{"formula": "Na₂LiS₃", "sg": "No. 8", "xc": "GW (G0W0@HSE06)", "calculated band gap Eg [eV]": 4.15}
{"formula": "double perovskite Sr₂InSbO₆", "xc": "r²SCAN", "calculated band gap Eg [eV]": 2.64, "observed": "optical gap 4.0 eV (roughly, leaving aside a weak absorption at lower energies, at room temperature, by diffuse reflectance, on a powder)"}